Computed values

Compound & Symmetry & System & Theory & Remark & Result & measured \\
\hline
BaSi2 & P4332 & +2.4% biaxial strain in the (001) plane & PET-OMat-S (machine-learned potential) & - & lowest zone-centre optic mode frequency (negative when imaginary) 55.98 cm^-1 & - \\
calcium gallium oxide CaGa$_4$O$_7$ & C2/c, no. 15 & (111) surface plane, O-terminated, with Ca, Ga and O beneath, from the bulk band edges & r²SCAN & - & surface electron affinity 3.45 eV & - \\
Y5AgS4 & C2/m & - & r²SCAN & - & colour parameter L* 79; CIELAB a* 0.00; CIELAB yellow-blue coordinate b* 14; CIELAB chroma C* 14 & - \\
Sr-Pt-Ga compound SrPt$_2$Ga$_4$ & Pnma, no. 62 & - & r²SCAN & - & formation energy from the elements -0.73 eV/atom & - \\
WAsO$_4$ & Pna2$_1$, no. 33 & - & r2SCAN+rVV10 & the magnetic order is undecided & net magnetic moment μ 0.15 μB/atom & - \\
indium iridium oxide In$_2$IrO$_6$ & P4$_2$/mnm, no. 136 & - & PBEsol+U & - & largest ω$_{LO}$ among the polar modes 681 cm^-1 & - \\
WC-type MoN & P$\bar{6}$m2, no. 187 & - & HSE06 & - & lowest zone-centre optic mode frequency (negative when imaginary) 516.8 cm^-1 & - \\
alpha-SnO & P4/nmm & N on O's site next to Na on Sn's site & HSE06 & - & magnetic moment (q = -2) 0 Bohr magnetons & - \\
P-4m2 Ga2AsP(112) [zincblende (110)] on I-42d CuInS2(110), fit 2 & - & - & r2SCAN+rVV10 with HSE06 band edges & not checked against measurements & valence-band offset (Ga$_2$AsP minus CuInS$_2$) 0.39 eV; conduction-band offset (Ga$_2$AsP minus CuInS$_2$) 0.96 eV & - \\
scandium zirconium silver nitride Sc$_2$ZrAgN & P4/mmm, no. 123 & - & r²SCAN & - & rigidity modulus 76.7 GPa; elastic modulus 192 GPa; Poisson coefficient 0.25; mass per unit volume 5.80 g/cm³; inverse volume compressibility 128 GPa; universal anisotropy 0.11 & - \\
CmH$_2$At & R$\bar{3}$m, no. 166 & - & r2SCAN+rVV10 & - & formation energy from the elements -0.87 eV/atom & - \\
4H-SiC & - & magnesium-on-silicon substitution, Wyckoff site 2a, (x, y, z) = (0, 0, 0), atomic chemical potentials minimizing the defect formation energy & r2SCAN with HSE06 band edges & further charges may be stable & defect formation enthalpy with the Fermi energy at midgap 3.07 eV & - \\
calcium tin iodide CaSnI$_4$ & C2/m, no. 12 & - & HSE06+BSE & - & refractive index at 589 nm including excitonic effects 2.728 & - \\
rock salt PbTe & - & - & SG4 & - & birefringence (n$_e$ − n$_o$) 0.000 & - \\
CaSn2S5 & Pmmn & sheet, 2 layers & r2SCAN+D3(BJ) & - & cleavage energy E$_{cl}$ 0.26 J/m2 & - \\
LaPd5Hg4 & Cmmm & - & r²SCAN & - & formation energy from the elements -0.37 eV/atom & - \\
silver copper oxide Ag$_2$Cu$_3$O$_6$ & C2/m, no. 12 & double counting: following, bands: r2scan, kelvin: 600 & r2SCAN+DMFT at 600 K & - & proportion of states on the magnetic ions at the poorer edge of the DMFT band gap, defined as 0 if the gap is absent or set by a broad band 0.00 % & - \\
Sc-Hf-Ir compound ScHfIr$_2$ & I4/mmm, no. 139 & - & r²SCAN & - & volume per atom 17.0 Å^3/atom & - \\
Sm5O4(SeO3)2Cl3 & C2/m & - & r²SCAN & - & b-axis hole mass m$_h$,b 0.72 m_e; m*$_h$,a 22 m_e & - \\
Zr-Zn-Al compound Zr$_6$ZnAl & P4/mmm, no. 123 & - & r²SCAN & metallic, and in good metals electrons carry most of the heat & ratio of bulk modulus to shear modulus 1.87; compressional wave velocity 5.15 km/s; transverse sound velocity 2.88 km/s; Debye sound velocity v$_D$ 3.20 km/s; T$_{Debye}$ 347 K; lower limit of lattice thermal conductivity 0.80 W m-1 K-1 & - \\
Al$_2$GeTe & I$\bar{4}$2d, no. 122 & p-type carriers & HSE06 + SOC & - & thermopower at 300 K for a doping level of 1e+18 cm⁻³ 413 μV/K; thermopower at 300 K for a doping level of 1e+19 cm⁻³ 241 μV/K; thermopower at 300 K for a doping level of 1e+20 cm⁻³ 121 μV/K; thermopower at 300 K for a doping level of 1e+21 cm⁻³ 45 μV/K & - \\
K(O$_2$)$_4$ & P1, no. 1 & - & HSE06 & - & max. abs. magnetic moment per O atom (within atomic spheres) 0.57 Bohr magnetons & - \\
Ti-Ru-Bi compound Ti$_2$Ru$_3$Bi$_2$ & R3m, no. 160 & in the Ti$_2$Ru$_3$Sb$_2$ lattice & HSE06 & - & lowest zone-centre optic mode frequency (negative when imaginary) 100.8 cm^-1 & - \\
LiPN$_2$ & Pna2$_1$, no. 33 & - & r²SCAN & - & mass per unit volume 2.94 g/cm³; decomposition energy ΔE$_d$ (compound minus competing phases) -213 meV/atom; cohesion energy 4.60 eV/atom & - \\
Cs2CaCuBr5 & Cmc21 & - & r2SCAN+rVV10 & - & E(VB) − E(VB−1) 0.00 eV & - \\
scandium aluminum oxide ScAlO$_3$ & Pbca, no. 61 & - & r²SCAN & - & volume per atom 11.6 Å^3/atom & ScAlO3 (Pnma): volume 9.30 Å³/atom (293 K, diffraction) \\
monoclinic Ga$_2$O$_3$ & - & phosphorus-on-gallium substitution, crystallographic site 4i, (x, y, z) = (0.09, 0, 0.29) & HSE06 & further charges may be stable & (+1/+2) charge transition level above the VBM 4.09 eV; (+1/+2) charge transition level below the CBM 0.12 eV; (0/+1) charge transition level above the VBM 4.18 eV; (0/+1) charge transition level below the CBM 0.03 eV & - \\
B$_2$S$_2$Te$_9$ & C2, no. 5 & - & HSE06+D3(BJ) & - & lowest zone-centre optic mode frequency (negative when imaginary) 22.39 cm^-1 & - \\
amorphous Sc$_{40}$O$_{60}$ (at.%) & - & nitrogen interstitial defect & HSE06 & this method failed its lab check; a learned potential made the glass; often metastable & standard deviation of the (0/-2) charge transition level above the VBM across sites 0.08 eV & - \\
strontium nickel oxide Sr$_{18}$Ni$_{13}$O$_{42}$ & P1, no. 1 & - & HSE06 & - & max. abs. magnetic moment per Ni atom (within atomic spheres) 2.02 Bohr magnetons; max. abs. magnetic moment per O atom (within atomic spheres) 0.20 Bohr magnetons & - \\
GeSiO$_4$ & P3$_1$21, no. 152 & p-type carriers & HSE06 + SOC & The holes are so heavy that they may hop rather than move in bands, which the calculation assumes & peak thermoelectric power factor per relaxation time at 300 K 12 ×10¹⁰ W/(m K² s); peak thermoelectric power factor per relaxation time at 900 K 12 ×10¹⁰ W/(m K² s) & - \\
copper rhodium fluoride CuRhF$_6$ & R$\bar{3}$, no. 148 & - & r²SCAN & - & Cu–F nearest-neighbor distance 1.94 Å; Rh–F nearest-neighbor distance 1.94 Å & - \\